DFT results

When Ta2Te (space group P4/nmm, tetragonal) is calculated with r²SCAN+rVV10, the calculated band-gap energy (incl. SOC) is 0.00 eV.
When a random alloy of AgIn0.9Al0.1Te2 (space group I-42d) is calculated with HSE06 hybrid DFT, the calculated band-gap energy (incl. SOC) is 0.90 eV and the calculated band-gap bowing is 0.23 eV.
We ran r²SCAN+U on Ac3CoMn2O9 (space group P-3m1, trigonal) and found that its calculated band-gap energy (incl. SOC) is 0.00 eV.
We ran r2SCAN meta-GGA on MgPdAuGa (space group Pmmm, orthorhombic) and found that its calculated band-gap energy (incl. SOC) is 0.00 eV.
We ran r2SCAN meta-GGA on SrPtZn (space group P4/nmm, tetragonal) and found that its calculated band-gap energy (incl. SOC) is 0.00 eV.
We ran r2SCAN meta-GGA on ordered Pt2Sn0.5Ge0.5 (space group C2/c, monoclinic) and found that its calculated band-gap energy (incl. SOC) is 0.00 eV.
When Ag3Hf3S8 (space group R-3m, rhombohedral) is calculated with r2SCAN meta-GGA, the calculated band-gap energy (incl. SOC) is 0.00 eV.
When Y8NiTe4Se3 (space group R-3m, rhombohedral) is calculated with r²SCAN+rVV10, the calculated band-gap energy (incl. SOC) is 0.00 eV.
We ran HSE06 hybrid DFT on Ba2InTeSe5 (space group Cmc2_1, orthorhombic) and found that its calculated band-gap energy (incl. SOC) is 0.00 eV.
When a disordered solid solution of ScxBi1−xVO4 (x = 0.375) (space group I4_1/amd, tetragonal) is calculated with HSE06 hybrid DFT, the calculated band-gap energy (incl. SOC) is 3.96 eV.
We ran HSE06 hybrid DFT on a disordered solid solution of Al3.778In0.222C3 (space group R-3m, rhombohedral) and found that its calculated band-gap energy (incl. SOC) is 2.10 eV and its smallest direct gap among the calculated k-points is 2.90 eV.
We ran r2SCAN meta-GGA on Ni3Rh3Pt (space group R-3, rhombohedral) and found that its calculated band-gap energy (incl. SOC) is 0.00 eV.
We ran HSE06 hybrid DFT on BaBi(CO3)2 (space group C2/c, monoclinic) and found that its calculated band-gap energy (incl. SOC) is 0.00 eV.
When Sc6RuTe2 (space group P-62m) is calculated with r2SCAN meta-GGA, the calculated band-gap energy (incl. SOC) is 0.00 eV.
When Zr3Bi2Sb (space group Cmcm) is calculated with r²SCAN+rVV10, the calculated band-gap energy (incl. SOC) is 0.00 eV.
When ScMg2HfPd4 (space group R-3m) is calculated with r2SCAN meta-GGA, the calculated band-gap energy (incl. SOC) is 0.00 eV.
When Ti3Pd4Sb4 (space group Pm, monoclinic) is calculated with r2SCAN meta-GGA, the calculated band-gap energy (incl. SOC) is 0.00 eV.
We ran r2SCAN meta-GGA on Co2WGa (space group P4/mmm, tetragonal) and found that its calculated band-gap energy (incl. SOC) is 0.00 eV.
We ran r2SCAN meta-GGA on Pd5Pt2Cu4 (space group C2/m, monoclinic) and found that its calculated band-gap energy (incl. SOC) is 0.00 eV.
When ZrTi2Sb3 (space group Pmc2_1, orthorhombic) is calculated with r2SCAN meta-GGA, the calculated band-gap energy (incl. SOC) is 0.00 eV.
We ran HSE06 hybrid DFT on BaGa2Sb2 (space group R-3m, rhombohedral) and found that its calculated band-gap energy (incl. SOC) is 0.00 eV. As measured, BaGa2Sb2 (orthorhombic, Pnma) has a band gap of 0.35 eV (approximate).
When YAuGe (space group P6_3mc, hexagonal) is calculated with HSE06 hybrid DFT, the calculated band-gap energy (incl. SOC) is 0.00 eV. In the lab, YAuGe (P63mc) shows a band gap of 0 eV (a metal, no gap).
When SbAs (space group R-3m) is calculated with HSE06 hybrid DFT, the calculated band-gap energy (incl. SOC) is 0.00 eV. Experimentally, SbAs (R3m) has a band gap of 0 eV (metallic, no gap).
When BiTa6O10(AsO4)5 (space group P2, monoclinic) is calculated with HSE06 hybrid DFT, the calculated band-gap energy (incl. SOC) is 3.55 eV.